Task: estimate the HSE06 result for Ca2SnO4 (calcium orthostannate) in Pbam (temperature: 300).
Answer: lattice thermal conductivity along c at 300 K by the Boltzmann equation in HSE06 15.88 W/(m K)

Q: What does HSE06 give for RbZnAuS2 in Cmme (temperature: 300)?
A: The lattice thermal conductivity along c at 300 K by the Boltzmann equation in HSE06 is 0.80 W/(m K).

Q: What does HSE06 give for Sn2Ge in P4_2/ncm (temperature: 300)?
A: The lattice thermal conductivity along c at 300 K by the Boltzmann equation in HSE06 is 15.18 W/(m K).

Q: What does HSE06 give for Be4SeO7 in P6_3mc (temperature: 300)?
A: The lattice thermal conductivity along c at 300 K by the Boltzmann equation in HSE06 is 50.77 W/(m K).

Task: estimate the HSE06 result for orthorhombic lithium gallium sulfide (temperature: 300).
Answer: lattice thermal conductivity along c at 300 K by the Boltzmann equation in HSE06 13.53 W/(m K)
When LiGaS2 (Pna21) is measured, the thermal conductivity is 10.06 W/(m K) (along c, 296.6 K, laser flash).

Task: estimate the HSE06 result for BeSiO3 in Ibam (temperature: 300).
Answer: lattice thermal conductivity along c at 300 K by the Boltzmann equation in HSE06 28.49 W/(m K)